1. 2H-MoSe₂ in No. 194, geometry optimized at the r²SCAN-D4 level: r2SCAN (remark: of the electrons alone, at long wavelengths) refractive index 3.60, birefringence 1.46 [measured: refractive index 4.83 (2H, at 750 nm, Kramers-Kronig reflectivity), size of the birefringence 1.44 (layered, uniaxial, at 1550 nm, optically negative, spectroscopic ellipsometry)]